Simulation summary

formula & symmetry & case & theory & remark & result & lab value \\
\hline
Sr₂CuGe₃ & Fmmm, orthorhombic & - & DFT (r2SCAN) & - & ρλ along the worst axis 132 ×10⁻¹⁶ Ω m² & - \\
Zr₅VAu₂ & P4̄m2, tetragonal & - & DFT (r2SCAN) & - & G 61.7 GPa; elastic modulus 159 GPa; Poisson's ratio 0.29; calculated density 9.35 g/cm³; K 126 GPa; universal anisotropy factor A_U 0.26 & - \\
Hf6GeAs3P2 & C2/m & - & DFT (r2SCAN) & - & principal component of the electric field gradient at the germanium site 1.56 ×10²¹ V/m²; asymmetry parameter of the electric field gradient at Ge 0.23; Ge quadrupolar coupling constant C_Q (absolute value) 7.39 MHz; position of the highest-frequency peak in the germanium NQR spectrum 1.23 MHz; principal component of the electric field gradient at the phosphorus site -0.21 ×10²¹ V/m²; asymmetry parameter of the electric field gradient at P 0.03 & - \\
Mg₂CdAs₂ & P3m1, trigonal & - & hybrid DFT (HSE06) & - & theoretical minimum vertical gap between the valence and conduction bands 1.04 eV & - \\
anatase titanium(IV) oxide & I4₁/amd, tetragonal & nitrogen-nitrogen pair (N_{O}–N_{O}) & DFT (r2SCAN) & a level of N_O–N_O may be missing & relative energy of the most stable configuration found at 3.73 Å separation (q = -2, closest pair set to zero) -0.05 eV; relative energy of the most stable configuration found at 3.78 Å separation (q = -2, closest pair set to zero) -0.05 eV; relative energy of the most stable configuration found at 3.97 Å separation (q = -2, closest pair set to zero) 0.13 eV; relative energy of the most stable configuration found at 4.51 Å separation (q = -2, closest pair set to zero) -0.05 eV & - \\
(110) Cu3Au-type Ni₃Sn surface & - & terminated by a half-occupied layer of NiSn, with 2 Ni beneath & DFT (r2SCAN) & - & work function Φ 4.54 eV & - \\
BaSr₂In₉ & R3̄m, rhombohedral & - & DFT (r2SCAN) & - & principal component of the electric field gradient at the barium site 3.67 ×10²¹ V/m²; asymmetry parameter of the electric field gradient at Ba 0.00; Ba quadrupolar coupling constant C_Q (absolute value) 20.9 MHz; position of the highest-frequency peak in the barium NQR spectrum 10.5 MHz; principal component of the electric field gradient at the strontium site 0.78 ×10²¹ V/m²; asymmetry parameter of the electric field gradient at Sr 0.00 & - \\
ScTaIr₂Sb₂ & Pmn2₁, orthorhombic & - & hybrid DFT (HSE06) & - & theoretical minimum vertical gap between the valence and conduction bands 1.64 eV; theoretical band gap with SOC 1.11 eV; theoretical smallest direct gap including spin–orbit coupling (SOC) 1.55 eV & - \\
melt-quenched amorphous Al₂O₃/In₂O₃-doped ZnO (18.9 mol% Al₂O₃ and 3 mol% In₂O₃) & - & - & r2SCAN+rVV10 & a learned potential made the glass & vibrational specific heat (harmonic, T = 500 K) 0.645 J/g·K; vibrational specific heat (harmonic, T = 600 K) 0.667 J/g·K & - \\
MgGe(PO4)2 & C2/m & - & DFT (r2SCAN) & - & theoretical bandgap energy 4.32 eV & - \\
CeTi2O6 & C2/m & - & PBE0 & - & E_form -3.32 eV atom⁻¹ & formation enthalpy -2949 kJ/mol (298 K, oxide melt drop solution calorimetry) \\
La₃CoGa & C2/m, monoclinic & - & DFT (r2SCAN) & - & elastic constant C11 55.9 GPa; elastic constant C12 26.7 GPa; elastic constant C13 30.2 GPa; elastic constant C22 65.6 GPa; elastic constant C23 37.1 GPa; elastic constant C33 51.1 GPa & - \\